Q: What does r2SCAN shifted to the HSE06 gap give for strontium lutetium oxide [Cmcm]?
A: The RI (long-wavelength limit) is 1.93, the ε<sub>inf</sub> is 3.73, the index of refraction n for 589 nm light is 1.96, the static electronic birefringence is 0.054, the birefringence Δn at 589 nm is 0.060 and the Abbe number V<sub>d</sub> is 46.

Q: What does r2SCAN meta-GGA give for Gd<sub>5</sub>Sn<sub>3</sub>O [I4/mcm] (remark: metallic, and in good metals electrons carry most of the heat)?
A: The bulk/shear modulus ratio is 1.57, the longitudinal sound velocity is 3.93 km/s, the shear-wave speed c<sub>s</sub> is 2.30 km/s, the mean acoustic wave velocity is 2.55 km/s, the characteristic Debye temperature Θ is 255 K and the lower limit of lattice thermal conductivity is 0.54 W/m·K.

Task: estimate the r2SCAN meta-GGA result for ordered ZnSe<sub>0.25</sub>S<sub>0.75</sub> [P-43m].
Answer: largest component of the Pockels tensor 2.23 pm/V, max. electro-optic FOM (n³r) 30.1 pm/V, maximum n³r/ε with ε along the applied field 3.42 pm/V and n 2.38

Q: What does r2SCAN with HSE06 band edges give for Ba on Rb's site in RbLaW2O8 [C2/m] (remark: further charges may be stable)?
A: The PL FWHM (300 K, hole capture, initial charge 0) is 0.69 eV.

Task: estimate the r2SCAN meta-GGA result for the (10-13) surface of SrNi<sub>2</sub>Ge [P6<sub>3</sub>/mmc] (no spin).
Answer: surface energy per unit area 1.19 J m⁻²

Task: estimate the r2SCAN meta-GGA result for Mg<sub>7</sub>InGa<sub>5</sub> [Imm2].
Answer: elastic stiffness C11 75.0 GPa, elastic stiffness C12 41.6 GPa, elastic stiffness C13 36.1 GPa, elastic stiffness C22 68.0 GPa, elastic stiffness C23 35.9 GPa and elastic stiffness C33 65.2 GPa

Q: What does r2SCAN+rVV10 give for TlGa<sub>2</sub>(BO<sub>3</sub>)<sub>3</sub> [P-62c]?
A: The computed minimum vertical gap between the valence and conduction bands is 2.85 eV.

Q: What does r2SCAN meta-GGA give for B8 beryllium selenide?
A: The enthalpy of formation is -0.37 eV atom⁻¹.

Q: What does MACE-MPA-0+D3(BJ) (machine-learned potential) give for Zn<sub>2</sub>Ge<sub>2</sub>P<sub>2</sub>SbAs [P1] (+2.4% biaxial strain in the (001) plane, other dimensions held)?
A: The lowest ω<sub>opt</sub>(Γ) (< 0 if imaginary) is 69.28 1/cm.

Q: What does PET-OMat-S (machine-learned potential) give for Y<sub>4</sub>RuCo [I422] (on the lattice of Sc4RuCo)?
A: The lowest ω<sub>opt</sub>(Γ) (< 0 if imaginary) is 90.92 1/cm.

Q: What does r2SCAN, for the best-conducting or the mean polarisation give for CaGaN [P4/nmm]?
A: The photon energy at which the interband ε<sub>2</sub> reaches 1 for the best-conducting or the mean polarization is 0.51 eV.

Q: What does r2SCAN meta-GGA give for Sc<sub>6</sub>Ir<sub>2</sub>In [Immm]?
A: The ε<sub>2</sub>^inter(3 eV) is 12 and the ε<sub>2</sub>^inter(5 eV) is 8.4.

Task: estimate the DFT (PBEsol) result for Hf<sub>2</sub>GaC [R-3m] (-0.75% uniaxial strain along [11-20]).
Answer: near-Fermi-level density of states (DOS, window half-width ≈ 0.2 eV) 0.280 states/eV per atom, avg. Fermi velocity v<sub>F</sub> 6.257 10⁵ m/s, strain energy per atom 0.722 meV atom⁻¹ and uniaxial stress (tension positive) -1.966 GPa

Task: estimate the r2SCAN + SOC result for Cs<sub>2</sub>KLuAs<sub>2</sub> [Ibam].
Answer: SOC-induced valence-band spin splitting 0.00 meV, linear-in-k valence-band spin-splitting parameter 0.00 eV Å, magnitude of the conduction-band spin splitting 0.00 meV and conduction-band spin-splitting coefficient α 0.00 eV Å

Q: What does r2SCAN meta-GGA give for Mg<sub>2</sub>VSbO<sub>6</sub> [R3]?
A: The maximum phonon wavenumber is 726 1/cm, the highest LO phonon frequency at Γ is 726 1/cm, the average phonon frequency is 393 1/cm, the first-moment Debye temperature is 754 K, the largest phonon band gap is 44 1/cm and the energy of zero-point lattice vibrations is 73.1 meV atom⁻¹.

Task: estimate the r2SCAN meta-GGA result for TiRu6Ge6 [P6/mmm].
Answer: volumetric mass density 9.120 g cm⁻³, ⟨d<sub>NN</sub>⟩ 2.510 Å, unit-cell parameter a 5.423 Å, c 7.794 Å and mean distance d<sub>avg</sub> of the 10 nearest atoms from the Ru site 2.644 Å

Task: estimate the r2SCAN meta-GGA result for Ca<sub>2</sub>MgPt<sub>3</sub>Al<sub>4</sub> [P-4m2].
Answer: ε′(633 nm) -15 and ε<sub>2</sub> at 633 nm 12

Q: What does r2SCAN meta-GGA give for Ba<sub>2</sub>P<sub>2</sub>TeO<sub>9</sub> [P-1]?
A: The elastic stiffness C24 is 6.6 GPa, the elastic stiffness C25 is 3.2 GPa, the elastic stiffness C26 is 5.7 GPa, the elastic stiffness C34 is -15.7 GPa, the elastic stiffness C35 is 3.9 GPa and the elastic stiffness C36 is -4.6 GPa.

Q: What does HSE06 hybrid DFT give for ZrHf<sub>2</sub>CN<sub>2</sub> [Imm2]?
A: The near-Fermi-level density of states (DOS, window half-width ≈ 0.2 eV) is 0.217 states/eV per atom.

Task: estimate the r2SCAN meta-GGA result for Ag<sub>3</sub>PS<sub>3</sub> [P2<sub>1</sub>/c].
Answer: m*<sub>DOS</sub> (electrons) 0.96 m₀, effective density of states in the conduction band at room temperature 2.4e+19 cm^-3, energy of the next conduction band above the lowest one 0.19 eV, valence-band hole effective mass 2.3 m₀, m*<sub>DOS</sub>,h 4.2 m₀ and effective valence band density of states (300 K) 2.2e+20 cm^-3

Q: What does r2SCAN+rVV10 give for Ba<sub>2</sub>SrLaZr<sub>2</sub>Ti<sub>2</sub>N<sub>8</sub> [P4mm]?
A: The lowest of the three principal plasma energies is 2.09 eV, the intermediate principal plasma energy normalized to the largest is 1, the solar absorption efficiency of a flat surface is 75 %, the daylight transmittance at a film thickness of 10 nm is 76 %, the plasmonic quality factor −ε<sub>1</sub>/ε<sub>2</sub> at 1550 nm is 2.00 and the reflectivity at 1550 nm is 55 %.

Q: What does r2SCAN-L give for CrB-type vanadium monoboride?
A: The V/N is 9.0 A^3/atom.
Measurements on it find a volume of 9.43 Å³/atom (diffraction).

Task: estimate the PET-OMat-S (machine-learned potential) result for BaMgPH [P3m1].
Answer: enthalpy of formation -0.79 eV atom⁻¹

Task: estimate the r2SCAN + SOC result for mobile holes (h⁺) in PdSiSe<sub>3</sub> [C2/m] (remark: The undoped crystal's own electrons and holes change the coefficient by 10 μV/K or more up to 10¹⁸ per cm³ at 900 K, and the second set's often at heavier doping and lower temperature too. Those values hang on the gap, and on giving electrons and holes the same relaxation time. r2SCAN usually makes a gap too narrow).
Answer: Seebeck coefficient α for a doping density of 1e+18/cm³ at 900 K 475 μV/K, Seebeck coefficient α for a doping density of 1e+19/cm³ at 900 K 592 μV/K, Seebeck coefficient α for a doping density of 1e+20/cm³ at 900 K 399 μV/K and Seebeck coefficient α for a doping density of 1e+21/cm³ at 900 K 210 μV/K

Task: estimate the r2SCAN+D3(BJ)-ATM+SOC result for Sc2AlGaN4 [C2/m] (+2.4% biaxial strain in the (001) plane).
Answer: computed VBM–CBM gap 1.58 eV

Task: estimate the SevenNet-l3i5 (machine-learned potential) result for NaLaSn<sub>2</sub>O<sub>6</sub> [R3].
Answer: V/N 13.3 A^3/atom

Task: estimate the HSE06 hybrid DFT result for the (11-20) surface of In2Ga3PSb4 [R3m] (4.3 Å film).
Answer: computed VBM–CBM gap 1.78 eV

Q: What does r2SCAN+rVV10 give for KLiNp<sub>2</sub>Br<sub>8</sub> [P-1]?
A: The neptunium site moment is 3.74 Bohr magnetons.

Q: What does r2SCAN meta-GGA give for Sc<sub>2</sub>Co<sub>3</sub>Ni<sub>5</sub> [R-3m]?
A: The enthalpy of formation is -0.25 eV atom⁻¹.

Q: What does r2SCAN with HSE06 band edges give for F on O's site in BaCO3 [Pmmn] (site 4e at 0.25 0.55 0.63) (remark: further charges may be stable)?
A: The ZPL position for hole capture by a center of charge 0 is 3.49 eV, the Franck–Condon relaxation energy on hole trapping by the 0 charge state is 2.73 eV, the mean phonon energy ħω for hole capture at q = 0 is 66 meV, the lower bound on the electron–phonon coupling strength (Huang–Rhys S) for hole capture at defect charge 0 is 41.4 and the classical nonradiative hole-trapping barrier (defect charge 0 before capture) is 0.05 eV.

Task: estimate the r2SCAN+rVV10 result for Ca5Sn2Bi2 [Cmce].
Answer: energy above hull (E<sub>hull</sub>) 47 meV atom⁻¹, cohesive energy of the solid 3.45 eV atom⁻¹, volumetric mass density 5.02 g cm⁻³ and ΔE<sub>f</sub> with SOC -0.890 eV atom⁻¹

Q: What does r2SCAN+rVV10 give for KCdSb [Pnma]?
A: The electron occupation of the 5p subshell per antimony atom is 4.6 and the barycentre of the filled part of the Sb 5p band referenced to the valence band edge E<sub>v</sub> is -1.91 eV.